Simulation summary

With DFT (PBEsol), we obtain for zircon lutetium vanadate a heat of formation of -3.07 eV per atom.
With r2SCAN+rVV10, we obtain for Sr3B2N4 [No. 221] a cell volume per atom of 16.3 Å^3/atom.
With r2SCAN+U, we obtain for RbAg2FeV2O8 [No. 147] a maximum phonon frequency of 960 cm-1, a highest LO phonon frequency at Γ of 951 cm-1, an arithmetic mean of the phonon frequencies of 327 cm-1, a Debye temperature θD from the average phonon frequency of 628 K, a max. phononic bandgap width of 269 cm-1 and a zero-point vibrational energy of 60.8 meV per atom.
Calculations on Hg5Re2O10 [No. 14] with r2SCAN+rVV10 yield a 5d-projected electron count per Hg site in the occupied bands of 9.9, a mercury 5d band centre (filled states only, valence band top at zero) of -5.02 eV, a 5d-projected electron count per Re site in the occupied bands of 3.9, a rhenium 5d band centre (filled states only, valence band top at zero) of -5.46 eV, a 2p-projected electron count per O site in the occupied bands of 4.8 and an oxygen 2p band centre (filled states only, valence band top at zero) of -3.16 eV.
Calculations on KSnAs [No. 186] with rSCAN yield a hole eff. mass (directional harmonic avg.) of 0.354 m0.
Calculations on mobile holes (h⁺) in hexagonal barium titanium selenide with r2SCAN+SOC (remark: The undoped crystal's own electrons and holes change the coefficient by 10 μV/K or more up to 10²¹ per cm³ at 300 K, up to 10²¹ at 600 K and up to 10²¹ at 900 K, and the second set's often at heavier doping and lower temperature too. Those values, of which some even have their sign reversed, hang on the overlap, and on giving electrons and holes the same relaxation time. r2SCAN can close a real gap. HSE06 gives these bands no gap) yield a Seebeck coefficient S at T = 900 K and doping concentration 1e+18 cm⁻³ of 13 μV K⁻¹, a Seebeck coefficient S at T = 900 K and doping concentration 1e+19 cm⁻³ of 14 μV K⁻¹, a Seebeck coefficient S at T = 900 K and doping concentration 1e+20 cm⁻³ of 19 μV K⁻¹ and a Seebeck coefficient S at T = 900 K and doping concentration 1e+21 cm⁻³ of 74 μV K⁻¹.
With r2SCAN meta-GGA, we obtain for WC-type vanadium(III) nitride a bulk modulus B0 of 358 GPa. As measured, VN (B1, Fm-3m) has a bulk modulus of 268 GPa (film on MgO substrate).
Calculations on Ti4Ga3Al [No. 25] with PET-OMat-S (machine-learned potential) yield a cell volume per atom of 16.3 Å^3/atom.
With rev-vdW-DF2, we obtain for SrScNi2Ga2 [P-3m1] (on the lattice of SrScPt2Ga2) a calculated bandgap of 0.00 eV.
With QSGW, we obtain for dithallium tritelluride (Tl2Te3) [No. 9] (at the r2SCAN+rVV10 geometry) a calculated bandgap of 0.84 eV. As measured, Tl2Te3 (C2/c) has a band gap of 0.68 eV.
Calculations on RuCo3Si8 [No. 65] with GFN1-xTB (tight binding) yield a cell volume per atom of 14.4 Å^3/atom.
Calculations on AuZn [P-6m2] with rev-vdW-DF2 yield a lowest zone-centre optic mode frequency (negative when imaginary) of 150.8 cm-1.
Calculations on ytterbium tribromide (YbBr3) [No. 148] with r2SCAN+rVV10 yield an energy above hull (E_hull) of 0.0 meV per atom, a cohesive energy Ec of 3.54 eV per atom, a crystal density of 5.25 g/cm3 and a spin-orbit-corrected formation energy per atom of -1.888 eV per atom. In the lab, it shows a density of 5.1 g/cm³ (FeCl3 type) and a formation enthalpy of -775 kJ/mol (298 K).
With r2SCAN meta-GGA, we obtain for Zr4CN [No. 74] a density of electronic states at εF of 0.41 per eV per atom.
With HSE06 hybrid DFT, we obtain for the (110) surface of FeCoPt [I4mm] (3.8 Å film) (remark: doubtful: it includes the strain energy of another functional's geometry) an E_surf of 1.94 J/m2.
With G0W0@r2SCAN, we obtain for LiAg2Sb [P63/mmc] a τe at 2 eV (G₀W₀) of 8.4 fs, an inelastic mean free path of electrons at 2 eV from one-shot GW of 5.8 nm, an inelastic mean free path of electrons at 5 eV from one-shot GW of 1.9 nm, a quasihole lifetime at 2 eV from one-shot GW of 8.5 fs and an inelastic mean free path (IMFP) of 2 eV holes from G₀W₀ of 6.1 nm.
With HSE06 hybrid DFT, we obtain for the N-N pair (N_C–N_C) in 4H-carborundum a net spin magnetic moment ms at defect charge +2 of 0 μ_B and a net spin magnetic moment ms at defect charge 0 of 0 μ_B.
With r2SCAN meta-GGA, we obtain for EuMnOSe [No. 36] a shear modulus of elasticity of 28.1 GPa, a tensile modulus of 73.1 GPa, a Poisson coefficient of 0.30, a crystal density of 5.99 g/cm3, a bulk modulus of elasticity of 61.4 GPa and an elastic anisotropy (universal index) of 0.92.
With r2SCAN+U shifted to the HSE06 gap, we obtain for Hg2NiTeO6 [No. 148] a calculated absorption threshold measured from the band-gap energy of 1.09 eV, a threshold energy for direct absorption of 10 per micrometer of 3.45 eV, a direct absorption coefficient at 589 nm of 0.071 per μm and a theoretical maximum power conversion efficiency of a 0.5 μm thick solar cell from direct absorption of 6.1 %.
Calculations on the (111) surface plane of Cs6TlMnO6 [No. 11] with r2SCAN meta-GGA yield a surface ionization potential (IP) of 2.12 eV.
Calculations on MgHg2CdS4 [No. 121] (for T = 300 K) with r2SCAN+rVV10 yield a lattice thermal conductivity of 0.91 W/mK, a monoisotopic lattice thermal conductivity of 0.92 W/mK, a κph with boundary scattering for 100 nm grains of 0.78 W/mK, a phonon thermal diffusivity of 0.59 mm²/s, an isochoric volumetric heat capacity of 1.55 MJ/(m³ K) and a heat-capacity-weighted anharmonic linewidth-to-frequency ratio in percent of 3.9.
With DFT-LDA, we obtain for a neutral Pd-on-Sb antisite (Pd_Sb) (site 3 of 3) in Sr2PdPt3Sb4 [No. 115] (30-site supercell) a density of states within about 0.4 eV of the Fermi energy of 0.472 states/eV per atom.
Calculations on Pb2NiPdO6 [No. 146] with HSE06 hybrid DFT yield a calculated bandgap of 1.19 eV.
With r2SCAN meta-GGA, we obtain for Au4Zn8Ga [No. 25] an average Au Bader charge of -0.64 e, an average Zn Bader charge of 0.29 e and an average Ga Bader charge of 0.29 e.
Calculations on an Er0.5Si0.5O1.5N0.17/4H-SiC gate stack with dielectric-dependent PBE0 (remark: a learned potential made the glass; 4f levels left out) yield a calculated Eg (insulator) of 6.40 eV.
With r2SCAN meta-GGA, we obtain for Mg2Ni2Ga3 [No. 12] a shear modulus of elasticity of 53.5 GPa, a tensile modulus of 135 GPa, a Poisson coefficient of 0.26, a crystal density of 5.85 g/cm3, a bulk modulus of elasticity of 92.1 GPa and an elastic anisotropy (universal index) of 0.84.
With r2SCAN meta-GGA, we obtain for Ca2MnO3 [P-3m1] a max. atomic spin moment ms of 4.442 μ_B.
With r2SCAN meta-GGA, we obtain for Cu2Al3 [P-3m1] a Cu 3d PDOS at EF (states/eV/Cu atom) of 0.050 and an Al 3p PDOS at EF (states/eV/Al atom) of 0.20.
With r2SCAN with HSE06 band edges, we obtain for an O substitutional on N (O_N) in cesium tetraazidopalladate(II) (Cs2Pd(N3)4) [No. 14] (4e Wyckoff site, (x, y, z) = (0.23, 0.52, 0.08)) a number of unpaired electrons per defect of charge +1 of 0.00, a number of unpaired electrons per defect of charge 0 of 1 and a number of unpaired electrons per defect of charge -1 of 0.00.
With r2SCAN+rVV10, we obtain for Cs2CdBrCl3 [Immm] a cell volume per atom of 34.6 Å^3/atom.
With r2SCAN meta-GGA, we obtain for Ca2Mg5Zn4 [No. 71] a heat of formation of -0.12 eV per atom.
Calculations on WMo2 [No. 63] with r2SCAN meta-GGA yield a lightness (L*) of 80, a redness (a*) of 1, a b* of 0.00 and a C*ab of 1.